Computed values

Cs3Al2F9 in R3m
functional: PBEsol, harmonic
ω<sub>upper</sub>/ω<sub>lower</sub> for the first phonon band gap (PBEsol, 1 if none): 1.18
zero-point vibrational energy calculated with PBEsol: 48.4 meV atom⁻¹
vibrational entropy at 298 K (PBEsol): 431 J/(mol K)
vibrational heat capacity at 298 K from PBEsol harmonic phonon calculations: 294 J/(mol K)

Th<sub>3</sub>GeC in No. 63
functional: PET-OMat, quasi-harmonic to first order, at constant pressure (on a structure that the potential relaxed and DFT didn't)
heat capacity at constant pressure at 300 K by a learned potential: 119.5 J/(mol K)

TaW<sub>3</sub> in No. 65
functional: PBEsol
lowest zone-center optical phonon frequency (negative if imaginary): 96.08 cm⁻¹
direction-averaged CLTE at room temperature: 4.603 ×10⁻⁶ K⁻¹
macroscopic Grüneisen parameter at room temperature: 1.643
isobaric heat capacity C<sub>p</sub> at room temperature: 96.64 J/(mol K)
S(298.15 K): 132.84 J/(mol K)

LiNbO<sub>2</sub> (lithium niobite) in No. 194
functional: PBEsol
S(298.15 K): 57.92 J/(mol K)

tolovkite (IrSbS) in No. 198
functional: PBEsol, harmonic
ω<sub>upper</sub>/ω<sub>lower</sub> for the first phonon band gap (PBEsol, 1 if none): 1.19
zero-point vibrational energy calculated with PBEsol: 39.8 meV atom⁻¹
vibrational entropy at 298 K (PBEsol): 84.3 J/(mol K)

Li<sub>9</sub>Zn<sub>2</sub>P<sub>2</sub>F<sub>7</sub> in No. 129
functional: r2SCAN, harmonic, at constant volume
harmonic heat capacity at 298 K by r2SCAN: 414 J/(mol K)

ordered Mg<sub>0.25</sub>Zn<sub>0.75</sub>Te in No. 121, temperature: 300
functional: PET-OMAD, anharmonic (SCPH), at 300 K, on a structure that the potential relaxed and DFT didn't
volume at room temperature from SCPH with a machine-learned potential: 29.52 Å³/atom
vibrational entropy at 300 K by SCPH in a learned potential: 81.8 J/(mol K)

WC-type zirconium monotelluride (ZrTe)
functional: PET-OMAD-S (machine-learned potential)
lowest zone-center optical phonon frequency (negative if imaginary): 209.2 cm⁻¹
direction-averaged CLTE at room temperature: 9.062 ×10⁻⁶ K⁻¹
macroscopic Grüneisen parameter at room temperature: 1.551
isobaric heat capacity C<sub>p</sub> at room temperature: 48.12 J/(mol K)
S(298.15 K): 69.26 J/(mol K)

TmRh3B2 in P6/mmm, #191
functional: r2SCAN, harmonic
ω<sub>upper</sub>/ω<sub>lower</sub> of the lowest phonon gap (r2SCAN, 1 if none): 1
DFT-r2SCAN zero point energy: 45.1 meV atom⁻¹
vib. entropy (298 K, r2SCAN): 177.0 J/(mol K)

Cs<sub>2</sub>SrH<sub>2</sub>F<sub>2</sub> in No. 139
functional: r2SCAN+rVV10, harmonic, at constant volume
harmonic heat capacity at 298 K by r2SCAN: 145.6 J/(mol K)

Ba2SrSb2 in P3m1
functional: PBEsol, harmonic, at constant volume
vibrational heat capacity at 298 K from PBEsol harmonic phonon calculations: 123.0 J/(mol K)

Ba<sub>2</sub>PtIrN<sub>2</sub> in No. 123
functional: r2SCAN, harmonic
ω<sub>upper</sub>/ω<sub>lower</sub> of the lowest phonon gap (r2SCAN, 1 if none): 1.23
DFT-r2SCAN zero point energy: 46.8 meV atom⁻¹
vib. entropy (298 K, r2SCAN): 202.2 J/(mol K)

TaH<sub>2</sub> (tantalum dihydride) in No. 186
functional: PBEsol, harmonic
ω<sub>upper</sub>/ω<sub>lower</sub> for the first phonon band gap (PBEsol, 1 if none): 3.53
zero-point vibrational energy calculated with PBEsol: 162.0 meV atom⁻¹
vibrational entropy at 298 K (PBEsol): 40.8 J/(mol K)
vibrational heat capacity at 298 K from PBEsol harmonic phonon calculations: 30.6 J/(mol K)

ZrSc<sub>3</sub>Ru<sub>4</sub> in No. 229
functional: PBEsol
direction-averaged CLTE at room temperature: 8.083 ×10⁻⁶ K⁻¹
macroscopic Grüneisen parameter at room temperature: 1.678
isobaric heat capacity C<sub>p</sub> at room temperature: 192.40 J/(mol K)
S(298.15 K): 247.52 J/(mol K)

NbP<sub>2</sub> (niobium diphosphide) in No. 12
functional: a learned potential, quasi-harmonic to first order, at constant pressure, on a structure that the potential relaxed and DFT didn't
heat capacity at constant pressure at 300 K by a learned potential: 63.6 J/(mol K)

InGa2PAs2 in I-4m2
functional: PBEsol
lowest zone-center optical phonon frequency (negative if imaginary): 55.50 cm⁻¹
direction-averaged CLTE at room temperature: 5.592 ×10⁻⁶ K⁻¹
macroscopic Grüneisen parameter at room temperature: 0.703
isobaric heat capacity C<sub>p</sub> at room temperature: 138.84 J/(mol K)
S(298.15 K): 198.24 J/(mol K)

fcc hafnium metal (Hf)
functional: PBEsol
direction-averaged CLTE at room temperature: 7.527 ×10⁻⁶ K⁻¹
macroscopic Grüneisen parameter at room temperature: 1.252
isobaric heat capacity C<sub>p</sub> at room temperature: 25.77 J/(mol K)
S(298.15 K): 48.37 J/(mol K)
experimental value: Hf (P63/mmc): linear thermal expansion coefficient 5.9 10⁻⁶/K (polycrystal, 298 K, CRC Handbook value), Grüneisen parameter 1, heat capacity 26.2 J/(mol K), standard entropy 43.6 J/(mol K) (298.15 K, evaluated compilation)

Be<sub>2</sub>SiON<sub>2</sub> in No. 36
functional: r2SCAN, harmonic
DFT-r2SCAN zero point energy: 116.0 meV atom⁻¹
vib. entropy (298 K, r2SCAN): 42.6 J/(mol K)

Zr5Sn3Si in P63/mcm
functional: a learned potential, quasi-harmonic to first order, at constant pressure, on a structure that the potential relaxed and DFT didn't
heat capacity at constant pressure at 300 K by a learned potential: 213.3 J/(mol K)

ordered Mg<sub>0.5</sub>Hg<sub>0.5</sub>Se in No. 156
functional: PBEsol
lowest zone-center optical phonon frequency (negative if imaginary): 31.41 cm⁻¹
direction-averaged CLTE at room temperature: 2.075 ×10⁻⁶ K⁻¹
in-plane (⊥ c) coefficient of linear thermal expansion at room temperature: 2.534 ×10⁻⁶ K⁻¹
linear thermal expansion coefficient parallel to the c axis at room temperature: 1.158 ×10⁻⁶ K⁻¹
macroscopic Grüneisen parameter at room temperature: 0.213
isobaric heat capacity C<sub>p</sub> at room temperature: 47.38 J/(mol K)

rock-salt CsF in Fm-3m
functional: PBE
direction-averaged CLTE at room temperature: 43.39 ×10⁻⁶ K⁻¹
macroscopic Grüneisen parameter at room temperature: 1.918
isobaric heat capacity C<sub>p</sub> at room temperature: 52.50 J/(mol K)
S(298.15 K): 97.12 J/(mol K)
experimental value: linear thermal expansion coefficient 33.6 10⁻⁶/K (NaCl structure, 250 K), Grüneisen parameter 1.49 (expansion), heat capacity 51 J/(mol K) (298 K), standard entropy 93 J/(mol K) (298 K)

PuCo3B2 in P6/mmm
functional: PBEsol, harmonic
ω<sub>upper</sub>/ω<sub>lower</sub> for the first phonon band gap (PBEsol, 1 if none): 1.15
zero-point vibrational energy calculated with PBEsol: 54.6 meV atom⁻¹
vibrational entropy at 298 K (PBEsol): 147.6 J/(mol K)
vibrational heat capacity at 298 K from PBEsol harmonic phonon calculations: 123.0 J/(mol K)

ordered Ga<sub>0.75</sub>Al<sub>0.25</sub>Sb in No. 160
functional: PBEsol
S(298.15 K): 74.24 J/(mol K)

NbRhGe in No. 62, element: Ge
functional: PBEsol, harmonic, at constant volume
vibrational heat capacity at 298 K from PBEsol harmonic phonon calculations: 69.3 J/(mol K)